First-principles data

| compound | symmetry | method | result | observed |
|---|---|---|---|---|
| NiSe2 | P-3m1 | r2SCAN+D3(BJ) | average volume per atom 17.9 Å³ per atom | NiSe2 (Pa-3): volume 17.67 Å³/atom (diffraction) |
| ZrV2O4 | Imma, No. 74 | r2SCAN | lowest Γ-point phonon frequency excluding acoustic modes (imaginary reported as negative) 35.35 1/cm | - |